## TiCrC2 [P63/mmc], (20-21) surface, no spin
DFT (PBEsol) results
surface energy γ: 2.90 J m-2

## Ru₂AgBa₃O₉ [P-3m1, trigonal]
r2SCAN meta-GGA results
O 2p orbital occupancy per atom: 5.0
occupied O 2p band center relative to the Fermi level: -2.89 eV

## YNi4Sb2 [P42/mnm]
DFT-LDA results
remark: doubtful: it includes the strain energy of another functional's geometry
heat of formation: -0.45 eV per atom

## Hg₃Se₂Br₂ [C2/m, monoclinic]
HSE06, corrected for spin-orbit coupling results
computed lowest direct bandgap: 2.65 eV
experiment: band gap = 2.22 eV (direct)

## Cd₂STe [Pmc2₁, orthorhombic], (010) slab, 7.5 Å film
MS1 results
computed minimum direct band gap: 1.209 eV

## CoMgSi₂ [Cmcm, orthorhombic]
r2SCAN meta-GGA results
ρλ along the worst axis: 20.7 ×10⁻¹⁶ Ω m²

## CaBi2O4 [C2/c], (11-1) surface, ending in O over Bi, BiO, 2 O, O and Bi
r2SCAN meta-GGA results
surface energy γ: 0.37 J m-2

## Y7Ni2S2 [Imm2]
r2SCAN meta-GGA results
modulus of rigidity: 33.8 GPa
Young's modulus E: 85.7 GPa
Poisson's coefficient ν: 0.27
calculated density: 5.10 g/cc
bulk modulus B: 59.7 GPa
universal anisotropy index A^U: 0.30

## Ir₆Ca₄O₁₉ [I23, cubic], 193Ir Mössbauer parameters
r2SCAN meta-GGA results
Ir IS vs. Ir metal: 0.04 mm/s

## AmAs [R-3m, rhombohedral]
r2SCAN meta-GGA results
remark: not the ground state
net magnetic moment μ: 0.00 Bohr magnetons per atom

## Y3Mo(PO4)4 [P1]
HSE06 hybrid DFT results
computed E_gap: 4.04 eV

## AsSe [P21/c], -2% uniaxial strain along [010]
rev-vdW-DF2 results
volume: 25.8 Å3/atom
experiment: unstrained AsSe (P21/c): volume = 26.63 Å³/atom (diffraction)

## InGa6Al [Amm2]
r2SCAN meta-GGA results
unscreened Drude ħω_p: 10.28 eV
lowest principal unscreened plasma frequency: 9.05 eV
energy of the lowest-lying plasmon: 13.36 eV
Q_LSP (−ε′/ε″) at 633 nm: 2.4
solar absorptivity of the opaque material: 9 %
light transmittance τv of a 10 nm layer: 10 %

## HfCa₂O₄ [Pbca, orthorhombic]
r2SCAN meta-GGA results
heat of formation: -3.49 eV per atom

## SrSn4Te5 [I4], temperature: 600, bands: hse06, carriers: holes, doping: 19
AMSET without the carriers' screening of phonons (r2SCAN's bands fitted to HSE06's, with spin-orbit coupling) results
hole mobility at 600 K (AMSET): 68 cm² V⁻¹ s⁻¹
AMSET hole mobility along the second-best axis at 600 K: 67 cm² V⁻¹ s⁻¹
relative contribution of polar optical phonons to hole scattering in the pure crystal at 600 K: 93 %
hole POP scattering rate at 600 K (undoped crystal): 89.8 per ps
hole drift mobility μ computed using AMSET at a carrier density of 10¹⁹ cm⁻³ and 600 K: 66 cm² V⁻¹ s⁻¹
AMSET-predicted p-type electrical conductivity at a carrier density of 10¹⁹ cm⁻³ and T = 600 K: 106 S/cm

## P63/mmc Ti2AlC(0001) on Fm-3m Pd(111)
r2SCAN+rVV10 results
separation work: 5.65 J m-2
shortest interatomic distance across the interface: 2.35 Å
contact potential difference: -0.57 eV